Simulation summary

* orthorhombic ZnIr3Ca3 (Cmcm): DFT (r2SCAN) average volume per atom 21.4 Å³/atom
* monoclinic Ca5SrO6 (C2/m): DFT (r2SCAN) average volume per atom 14.3 Å³/atom
* monoclinic CuLa4O7 (C2/m), uniaxial strain ∥ [100]: -0.8%: MACE-MPA-0 (machine-learned potential) average volume per atom 15.4 Å³/atom
* orthorhombic Al4Rh3W (Pmmm): hybrid DFT (HSE06) average volume per atom 13.6 Å³/atom
* hexagonal IrSi3 (P63mc): vdW-DF-cx average volume per atom 15.5 Å³/atom; vs experimental value: volume 13.57 Å³/atom (diffraction)
* tetragonal AlSc2La (P4/mmm): DFT (r2SCAN) average volume per atom 24.9 Å³/atom
* tetragonal La5SbBi4 (I4/m), uniaxial strain ∥ [001]: -2%: PET-MAD-S 1.6 (machine-learned potential) average volume per atom 35.9 Å³/atom
* cubic CaF2 (Fm-3m): DFT (LDA) average volume per atom 12.5 Å³/atom; vs experimental value: volume 13.58 Å³/atom (diffraction)
* monoclinic SnGeSi4N8 (Pm), uniaxial strain ∥ [100]: -1%: GFN1-xTB (tight binding) average volume per atom 11.7 Å³/atom
* hexagonal V3Hf2Ge (P63/mmc): DFT (r2SCAN) average volume per atom 16.8 Å³/atom
* orthorhombic BiLa4O4I (Cmmm): DFT (r2SCAN) average volume per atom 23.1 Å³/atom
* orthorhombic AuAg2Na3S3 (Pnma): r2SCANh average volume per atom 23.9 Å³/atom